First-principles data

Q: What does r²SCAN+rVV10 give for cubic Ge (100) covered by cubic GeTe (100)?
A: The closest atomic contact across the interface is 2.44 Å and the interface dipole Δ is 0.0336 eV.

Q: What does DFT (r2SCAN) give for the (1 0 0) surface of half-Heusler HfPdSn (top layer Pd, then HfSn)?
A: The work function Φ is 3.8 eV.

Task: estimate the r²SCAN and HSE06 result for monoclinic LiSr$_3$IrO$_6$ (C2/c).
Answer: high-frequency dielectric constant 4.36, lattice contribution to the static dielectric constant 9.38, optical refractive index 2.09, optical birefringence 0.026, sub-bandgap reflectance 0.124 and electronic polarizability volume 18.8 Å³ per formula unit

Task: estimate the DFT (r2SCAN) result for monoclinic Na$_2$GaRhO$_4$ (P2/m).
Answer: V$_{zz}$ at the Ga nucleus 3.17 ×10²¹ V/m², quadrupole asymmetry parameter for gallium 0.43, unsigned quadrupole coupling constant (QCC) of Ga 13.1 MHz, highest ν$_{NQR}$(Ga) 6.76 MHz, V$_{zz}$ at the Rh nucleus -2.23 ×10²¹ V/m² and quadrupole asymmetry parameter for rhodium 0.93

Task: estimate the DFT (PBEsol) result for the (10$\bar{1}$0) surface of trigonal Fe$_2$Co$_3$Ga (P$\bar{3}$m1) (6.9-Å-thick slab) (remark: doubtful).
Answer: electron spin polarization in an energy window around E$_F$ -37.55 %

Task: estimate the hybrid DFT (HSE06) result for Sn on As's site in Ca3Ge2As4 (P21/c) (site 4e at 0.49 0.2 0.77).
Answer: charge-state transition level (0/-) referenced to the VBM 0.52 eV and charge-state transition level (0/-) under the CBM 0.70 eV

Q: What does derived from HSE06 and from an estimate of the branch point (r²SCAN) give for Zn5Se4S (R3m)?
A: The shifted branch-point energy relative to the conduction band minimum is -0.951 eV.

Q: What does DFT (r2SCAN) give for CaCo2CP (Cmcm)?
A: The calcium 3d density of states at the Fermi energy per eV per calcium atom is 0.15, the cobalt 3d density of states at the Fermi energy per eV per cobalt atom is 0.50, the carbon 2p density of states at the Fermi energy per eV per carbon atom is 0.20 and the phosphorus 3p density of states at the Fermi energy per eV per phosphorus atom is 0.14.

Task: estimate the DFT (r2SCAN) result for Zr2NiRhCu2In2 (P-4m2).
Answer: zirconium 4d density of states at the Fermi energy per eV per zirconium atom 1.13, nickel 3d density of states at the Fermi energy per eV per nickel atom 0.50, rhodium 4d density of states at the Fermi energy per eV per rhodium atom 0.60, copper 3d density of states at the Fermi energy per eV per copper atom 0.24, indium 5s density of states at the Fermi energy per eV per indium atom 0.019 and indium 5p density of states at the Fermi energy per eV per indium atom 0.38

Q: What does r²SCAN+rVV10 give for P63/mmc Hf(10-10) on I4/m Ga2Te5(100) (remark: this method failed a lab check: work of separation)?
A: The W$_{sep}$ is 2.76 J/m^2.

Task: estimate the hybrid DFT (HSE06) result for the (0 0 1) surface of triclinic MgGe$_2$O$_5$ (P$\bar{1}$) (top layer half a plane of GeO$_2$, then O, from the bulk band edges).
Answer: surface electron affinity (EA) 3.7 eV

Q: What does DFT (r2SCAN) give for orthorhombic ScZnAl$_2$ (Ama2)?
A: The stiffness coefficient c$_{11}$ is 162 GPa, the stiffness coefficient c$_{12}$ is 57.2 GPa, the stiffness coefficient c$_{13}$ is 49.0 GPa, the stiffness coefficient c$_{22}$ is 150 GPa, the stiffness coefficient c$_{23}$ is 57.4 GPa and the stiffness coefficient c$_{33}$ is 167 GPa.

Task: estimate the r²SCAN+U result for CrTaO4 (P2/c).
Answer: unsigned quadrupole coupling constant (QCC) of Ta 1266 MHz and highest ν$_{NQR}$(Ta) 269 MHz

Q: What does DFT (r2SCAN) give for Ti3Ru4Ni2Al3 (P-3m1)?
A: The net spin moment is 0.1 μB per atom.

Task: estimate the r²SCAN+rVV10 result for Fe4Te3S (P4mm).
Answer: magnitude of the Fe spin magnetic moment with spin-orbit coupling 2.99 Bohr magnetons

Task: estimate the DFT (r2SCAN) result for orthorhombic Y$_6$Ru$_5$Cu (Cmmm).
Answer: bare conduction-electron plasma energy E$_p$ 4.54 eV, smallest eigenvalue of the unscreened plasma frequency tensor 4.33 eV, lowest plasmon frequency 11.44 eV, Q$_{LSP}$ (−ε′/ε″) at 633 nm 0.22, absorptance averaged over the solar spectrum in the opaque limit 41 % and T$_{lum}$ (film thickness 10 nm) 35 %

Q: What does r²SCAN with HSE06 band edges give for the point defect v$_{\mathrm{Mg}}$ in trigonal ordered Mg$_{0.2}$Zn$_{0.8}$S (P3m1) (site at 0 0 0, multiplicity 1, Wyckoff letter a)?
A: The charge-state transition level (2+/+) referenced to the VBM is 0.55 eV, the charge-state transition level (2+/+) under the CBM is 2.91 eV, the charge-state transition level (+/0) referenced to the VBM is 0.55 eV, the charge-state transition level (+/0) under the CBM is 2.90 eV, the charge-state transition level (0/-) referenced to the VBM is 0.64 eV and the charge-state transition level (0/-) under the CBM is 2.81 eV.

Q: What does r²SCAN+rVV10 give for tetragonal LiAgGa$_2$Te$_4$ (I$\bar{4}$)?
A: The electron band mass is 0.19 m_e.

Task: estimate the hybrid DFT (HSE06) result for Y3InS6 (Cmc21).
Answer: cell length a 10.68 Å, cell parameter along the b axis 13.37 Å, lattice constant c 6.573 Å, D$_{calc}$ 4.061 g/cc, mean distance to the closest neighbouring atom 2.572 Å and shortest S–neighbor distance in the first coordination shell 2.422 Å

Q: What does DFT (PBEsol) give for B1 MgTe (at a pressure of 0.5 GPa)?
A: The cell volume per atom is 26 Å3/atom.
When MgTe (P63mc) at ambient pressure is measured, the volume is 33.00 Å³/atom (diffraction).

Task: estimate the r²SCAN+rVV10 result for monoclinic AgNpBr$_5$ (C2/c).
Answer: electron band mass 18.00 m_e

Task: estimate the hybrid DFT (HSE06) result for LaAuO (P4/nmm).
Answer: calculated minimum direct band gap 0.775 eV

Q: What does DFT (r2SCAN) give for monoclinic BaPd$_3$P$_2$ (C2/m)?
A: The barium 5d density of states at the Fermi energy per eV per barium atom is 0.36, the palladium 4d density of states at the Fermi energy per eV per palladium atom is 0.33 and the phosphorus 3p density of states at the Fermi energy per eV per phosphorus atom is 0.44.

Q: What does HSE06 with spin–orbit coupling give for Ca2MgSbN (P4/mmm)?
A: The undoped Seebeck coefficient at room temperature is 36 μV/K, the undoped Seebeck coefficient at 600 K is 23 μV/K and the undoped Seebeck coefficient at 900 K is 19 μV/K.